DFT results

* Zn2Ge3O8 (P4332): HSE06 mean atomic volume 11 Å³/atom [measured: volume = 10.65 Å³/atom (diffraction)]
* Ca7Sn3N2 (Cmmm): Meep, on r²SCAN dense-line contrast of the mask 94.3 %, mask's best-focus shift between two pitches 14.6 nm
* Li2BeI4 (I-4), (103) surface plane: r²SCAN+rVV10 surface energy γ 0.2 J/m^2
* B2 NiGa (Pm-3m), (100) surface plane, half a layer of Ni termination above Ga: r²SCAN out-of-plane displacement of outer nickel atoms (positive away from the slab centre) -0.30 Å